Calculated properties

Calculations on monoclinic BaCaSiO3(CN2) (space group Cc) with PBE0 yield a volume of 16 Å3/atom.

With MEAM (force field), we obtain for orthorhombic Fe2Ni (space group Cmcm) (remark: doubtful: it relaxed to a cell whose proportions differ from the given one's by over 8%) a volume of 12 Å3/atom.

Calculations on trigonal Mg2Al2Te4Se (space group P-3m1) with HSE06+D3 yield a volume of 28 Å3/atom.

With vdW-DF3-opt1, we obtain for tetragonal LaRhAl4Si2 (space group P4/mmm) a volume of 18 Å3/atom.

Calculations on trigonal KZn2ScSe4 (space group P-3m1) with hybrid DFT (HSE06) yield a volume of 25 Å3/atom.

Calculations on perovskite cesium calcium chloride with MS2 yield a volume of 32 Å3/atom.

With PET-OMat-S (machine-learned potential), we obtain for monoclinic V9W2 (space group C2/m) a volume of 14 Å3/atom.

Calculations on tetragonal Fe2NiSi (space group I4/mmm) with DFT (r2SCAN) yield a volume of 11 Å3/atom.

With DFT (r2SCAN), we obtain for EuTa2O6 (space group P4/mmm) a volume of 14 Å3/atom. Experiment gives EuTa2O6 (Pmmm) a volume of 13.02 Å³/atom (diffraction).

Calculations on rhombohedral RbTlO2 (space group R-3m) with PET-OMAD-S (machine-learned potential) yield a volume of 17 Å3/atom.

With r2SCAN+rVV10, we obtain for monoclinic WSb2Se5 (space group P21/c) a volume of 25 Å3/atom.

Calculations on a randomly substituted solid solution of Pt0.746Pd0.254 (space group Fm-3m) with DFT (r2SCAN) yield a volume of 15 Å3/atom.

Calculations on monoclinic CsTlHgBr4 (space group P21/m) with r2SCAN+rVV10 yield a volume of 35 Å3/atom.

With DFT (r2SCAN), we obtain for Mg2Cd2ZnS5 (space group P1) a volume of 23 Å3/atom.

Calculations on Nb2Zn3Al (space group R-3m) with DFT (r2SCAN) yield a volume of 15 Å3/atom.

With DFT (r2SCAN), we obtain for tetragonal Mn2Pd5Cu (space group I4/mmm) a volume of 15 Å3/atom.

With DFT (r2SCAN), we obtain for monoclinic hafnia (space group P21/c) a volume of 12 Å3/atom. In the lab, it shows a volume of 11.53 Å³/atom (diffraction).

With DFT (r2SCAN), we obtain for rhombohedral ordered Cd0.2Zn0.8Se0.8Te0.2 (space group R3m) (+0.8% (11-20) biaxial strain) a volume of 25 Å3/atom.

Calculations on trigonal BaCa2P2 (space group P-3m1) with r2SCAN+rVV10 yield a volume of 31 Å3/atom.

Calculations on orthorhombic Ru7Ir (space group Fmm2) with DFT (r2SCAN) yield a volume of 14 Å3/atom.

With hybrid DFT (HSE06), we obtain for orthorhombic ZrRhNiCu (space group Pmmm) (+1.5% [001] uniaxial strain) a volume of 14 Å3/atom.

With DFT (r2SCAN), we obtain for trigonal CdScPuO6 (space group P-31c) a volume of 13 Å3/atom.

With r2SCAN+U+rVV10, we obtain for orthorhombic MnSbO4 (space group Cmmm) a volume of 11 Å3/atom.

With optB88-vdW, we obtain for trigonal TiNbCN (space group P-3m1) a volume of 11 Å3/atom.

With DFT (r2SCAN), we obtain for triclinic Pr5C2Cl9 (space group P-1) a volume of 24 Å3/atom. Measurements on Pr5C2Cl9 (P-1) find a volume of 23.61 Å³/atom (diffraction).

Calculations on trigonal Cd3Zn3SeTe5 (space group P3m1) with DFT (LDA) yield a volume of 30 Å3/atom.

With DFT (r2SCAN), we obtain for NbIr2 (space group I41/amd) a volume of 15 Å3/atom.

Calculations on TlIn2CrCl6 (space group P21/c) with r2SCAN+U+rVV10 yield a volume of 27 Å3/atom.

Calculations on orthorhombic SiO2 (silicon dioxide) (space group Pbca) with DFT (r2SCAN) yield a volume of 8 Å3/atom. Experimentally, SiO2 (P3221) has a volume of 12.54 Å³/atom (diffraction).

Calculations on Zr2RuGe2 (space group P4/mbm) (+0.5% uniaxial strain along [110]) with r2SCAN+SOC yield a volume of 18 Å3/atom.

With r2SCAN+U, we obtain for KUTiO5 (space group C2/c) a volume of 16 Å3/atom.

With PET-OMat-S (machine-learned potential), we obtain for rhombohedral W4C3 (space group R-3m) a volume of 11 Å3/atom.